Simulation summary

Compound & Symmetry & System & measured & Functional & Result \\
\hline
SnSi3 (tin silicide) & P3m1 & -2.4% (0001) biaxial strain & - & GFN1-xTB (tight binding) & cell volume per atom 23.4 Å^3/atom \\
carbon dioxide phase V & - & - & - & PBEsol & calculated energy band gap 7.62 eV \\
PbCdO2F2 & Fdd2 & - & - & r2SCAN & calculated energy band gap 0.34 eV \\
t-tellurium & - & - & volume 34.00 Å³/atom (diffraction) & r²SCAN+D3(BJ)-ATM & cell volume per atom 34.7 Å^3/atom \\